{"compound": "Ti2Mo2CN", "space_group": "I-4m2", "method": "r²SCAN", "bulk modulus [GPa]": 195}
{"compound": "YScInN3", "space_group": "P3m1", "method": "GGA-PBEsol", "electron effective mass [m_e]": 0.47}
{"compound": "Fe5Al4", "space_group": "I4/mmm", "method": "r²SCAN", "remark": "the magnetic order is undecided", "largest atomic moment [μB]": 2.70, "magnetisation [T]": 0.00, "size of the spin polarisation at Fermi level [%]": 0.0, "lead of parallel spins over the best other order [meV per magnetic atom]": -0.8}
{"compound": "TiMo2AlC2", "space_group": "P63/mmc", "method": "r²SCAN", "phonon-limited resistivity at 300 K along the best direction in r2SCAN [μΩ cm]": 42.86, "ratio of the highest to the lowest resistivity by direction in r2SCAN": 2.27, "phonon-limited resistivity at 77 K by Ziman's formula in r2SCAN [μΩ cm]": 5.47, "rise of the phonon-limited resistivity with temperature at 300 K in r2SCAN [% per K]": 0.409, "Drude lifetime of the electrons at 300 K in r2SCAN [fs]": 8.4, "plasma energy in r2SCAN [eV]": 3.33}
{"compound": "Sb2O2S", "space_group": "Cc", "method": "HSE", "calculated least direct gap [eV]": 3.42, "calculated band gap with spin-orbit coupling [eV]": 3.15}
{"compound": "YRhH3", "space_group": "Cmcm", "system": "wavelength: 633, thickness: 10", "method": "r2SCAN, for the best-conducting or the mean polarisation", "remark": "above a zero of ε1 at 2.57 eV that is too damped to count", "energy of the lowest plasmon for the best-conducting or the mean polarisation [eV]": 10.80}
{"compound": "BaGeSiH", "space_group": "P4/nmm", "method": "r²SCAN", "magnetic moment [μB/atom]": 0.0}
{"compound": "TiMoC2", "space_group": "P63/mmc", "method": "r²SCAN", "density [g/cm³]": 6.91, "energy above competing phases [meV/atom]": -19, "cohesive energy [eV/atom]": 7.01, "states at Fermi level [per eV per atom]": 0.08}
{"compound": "BaPb2Br2F4", "space_group": "I4/mmm", "method": "HSE", "calculated least direct gap [eV]": 4.13}
{"compound": "HfSiC2", "space_group": "P3m1", "system": "+0.8% biaxial strain in the (0001) plane", "method": "PBEsol on HSE06 bands with spin–orbit coupling", "electron mobility at 300 K (mean over directions) [cm²/(V s)]": 543.8, "electron mobility at 300 K (in the strained plane, on average) [cm²/(V s)]": 754.0, "electron mobility at 300 K (normal to the strained plane) [cm²/(V s)]": 123.2}
{"compound": "CeAgGe", "space_group": "P6_3mc", "method": "r²SCAN", "largest atomic moment [μB]": 1.02, "magnetisation [T]": 0.00, "lead of parallel spins over the best other order [meV per magnetic atom]": -3, "measured": "ordered moment = 1.6 μB (for Ce, neutron powder diffraction)"}
{"compound": "1T-Ta2CS2", "space_group": "P-3m1", "method": "r2SCAN+rVV10", "spin polarisation of the current, negative for the minority spin [%]": 0.0, "root-mean-square Fermi velocity [10⁵ m/s]": 6.45, "lowest plasma frequency of any direction [eV]": 1.03, "resistivity times mean free path [10⁻¹⁶ Ω m²]": 19.7, "resistivity times mean free path, along the best axis [10⁻¹⁶ Ω m²]": 13.5, "resistivity times mean free path, along the worst axis [10⁻¹⁶ Ω m²]": 237.8}
{"compound": "Tl7V2O10", "space_group": "P3", "method": "r²SCAN", "volume [Å³/atom]": 22}
{"compound": "KLuSe2", "space_group": "R-3m", "method": "G0W0 with spin-orbit coupling", "calculated band gap [eV]": 3.4}
{"compound": "BN", "space_group": "P-6m2", "system": "(0001) biaxial strain, ε = -3%", "method": "HSE06@PBE", "calculated smallest direct gap [eV]": 6.093, "measured": "BN (hexagonal (layered), P63/mmc): smallest direct gap = 6.42 eV (film, 300 K, photocurrent excitation spectroscopy)"}
{"compound": "calcite-type GaBO3", "method": "HSE06, of the electrons alone, at long wavelengths", "birefringence": 0.087, "refractive index": 1.832}
{"compound": "CsCo2F7", "space_group": "P4/mmm", "method": "r2SCAN+U fit to orders, Monte Carlo", "Néel temperature by the fit to orders [K]": 391}
{"compound": "LuRh4Zn3", "space_group": "Cmmm", "method": "GGA-PBE", "density [g/cm³]": 10.84, "energy above competing phases [meV/atom]": -7, "cohesive energy [eV/atom]": 4.33, "states at Fermi level [per eV per atom]": 0.52}
{"compound": "Gd2SnBr2", "space_group": "P-3m1", "method": "r2SCAN+rVV10", "volume [Å³/atom]": 32}
{"compound": "CsCoO3", "space_group": "P63/mmc", "method": "r2SCAN+U", "volume [Å³/atom]": 17}
{"compound": "perovskite KMgF3", "space_group": "Pm-3m", "system": "(100) surface", "method": "r²SCAN", "surface energy [J/m2]": 0.6}
{"compound": "pyrargyrite Ag3SbS3", "space_group": "R3c", "method": "HSE", "calculated least direct gap [eV]": 1.52}
{"compound": "InBPSb", "space_group": "P3m1", "method": "HSE06@PBE", "calculated band gap [eV]": 0.8}
{"compound": "GaAlN2", "space_group": "Pmc2_1", "method": "GGA-PBEsol", "lowest optical phonon at the zone centre (negative if imaginary) [cm⁻¹]": 140.1, "mean lattice thermal conductivity at 300 K [W/(m K)]": 121.1, "mean lattice thermal conductivity at 300 K with a single isotope of each element [W/(m K)]": 127.5}